Simulation summary

Q: What does DFT (r2SCAN) give for K₄GeO₄ [P1̄, no. 2]?
A: The volume is 18.3 Å³ per atom.
Experiment gives it a volume of 18.37 Å³/atom (diffraction).

Task: estimate the DFT (r2SCAN) result for CrRhPt14 [P4/mmm].
Answer: volume 15.1 Å³ per atom

Q: What does r²SCAN+U give for olivine CoMgSiO₄?
A: The volume is 10.5 Å³ per atom.

Q: What does DFT (r2SCAN) give for Ba2LaCu2NbO8 [I4/mcm]?
A: The volume is 13.6 Å³ per atom.

Q: What does DFT (r2SCAN) give for the radium tin oxide RaSnO₃ [Pm3̄m, no. 221]?
A: The volume is 14.7 Å³ per atom.

Task: estimate the DFT (r2SCAN) result for the rubidium lead uranium oxide Rb₂PbU₃O₁₂ [R3̄m, no. 166].
Answer: volume 19.1 Å³ per atom

Task: estimate the r²SCAN+rVV10 result for BaSb₂O₄ [C2/m, no. 12].
Answer: volume 20.6 Å³ per atom

Task: estimate the optB88-vdW result for NiAs-type NbS.
Answer: volume 15.8 Å³ per atom
As measured, it has a volume of 15.42 Å³/atom (diffraction).

Task: estimate the r²SCAN+rVV10 result for the indium tin bismuth telluride In₄SnBi₂Te [P4̄2m, no. 111].
Answer: volume 36.9 Å³ per atom

Task: estimate the DFT (PBEsol) result for the scandium aluminum nitride Sc₅Al₂N₇ [R3̄m, no. 166] (biaxial ε∥ = +0.5%, (0001) plane).
Answer: volume 10.4 Å³ per atom

Task: estimate the hybrid DFT (HSE06) result for PtSi [P4/nmm].
Answer: volume 14.3 Å³ per atom
When PtSi (Pnma) is measured, the volume is 14.79 Å³/atom (diffraction).

Q: What does WC give for zinc-blende MgTe (biaxial ε∥ = -3%, (111) plane)?
A: The volume is 32.2 Å³ per atom.
In experiments on unstrained MgTe (P63mc), the volume is 32.42 Å³/atom (diffraction).